DFT results

* 3C-elemental silver: LDA (VWN) computed band gap 0.00 eV [measured: band gap 0 eV (a metal, no gap)]